Simulation summary

Formula & Symmetry & Case & Functional & Result & lab value \\
\hline
PdMn & Pm$\bar{3}$m & - & vdW-DF3-opt2 & volume 14.2 Å³ per atom & volume 15.63 Å³/atom (diffraction) \\
LiAlW4Si7N16 & R-3m & - & r²SCAN & formation energy -1.14 eV per atom & - \\
W2P3 & P-6m2 & - & LAK & volume 15.9 Å³ per atom & - \\
anti-CdI2-type Ta$_2$C & - & (0001)-oriented surface & the study of adsorption in HSE06 (starting from r2SCAN's structures) & adsorption energy of O by HSE06 -2.619 eV & - \\
ZnCuMg$_4$ & I422 & - & r²SCAN & states at the Fermi level per eV per atom of its element (Cu 3d) 0.053; states at the Fermi level per eV per atom of its element (Zn 3d) 0.006 & - \\
PaCr$_2$SrO$_8$ & I$\bar{4}$m2 & - & r2SCAN+U & field gradient Vzz (Sr) 2.96 ×10²¹ V/m²; field gradient's asymmetry (Sr) 0.00; quadrupole coupling size (Sr) 21.8 MHz; highest NQR line (Sr) 3.64 MHz & - \\
C4H12F2Ga2N2O8P2 & P-1 & - & r2SCAN+rVV10 & electrons per atom (filled shells, O 2p) 5.0; band centre from the valence band top (filled shells, O 2p) -2.57 eV; electrons per atom (filled shells, F 2p) 5.6; band centre from the valence band top (filled shells, F 2p) -2.24 eV & - \\
RbSrNpCl6 & P-31c & - & r2SCAN+U & field gradient Vzz (Rb) 0.41 ×10²¹ V/m²; field gradient's asymmetry (Rb) 0.00; quadrupole coupling size (Rb) 1.31 MHz; highest NQR line (Rb) 0.655 MHz; field gradient Vzz (Sr) 2.46 ×10²¹ V/m²; field gradient's asymmetry (Sr) 0.00 & - \\